First-principles data

Formula; Symmetry; Theory; Result; expt.
HfBeGe; P6₃/mmc, No. 194; r2SCAN+rVV10; "spin polarization P of the electric current (P < 0 for minority spin) 0.00 %; square root of the Fermi-surface average of v_F² 6.23 10⁵ m/s; minimum plasma energy ħω_p over all directions 2.64 eV; bulk resistivity times mean free path, ρ0λ 45.5 10⁻¹⁶ Ω m²; (ρλ)_min (best transport axis) 45.1 10⁻¹⁶ Ω m²; highest ρλ among the transport axes 45.7 10⁻¹⁶ Ω m²"; -
C₆H₇CdI₂NO; P-1, No. 2; r2SCAN+rVV10; V/N 15 Å3/atom; volume = 15.22 Å³/atom (293 K, diffraction)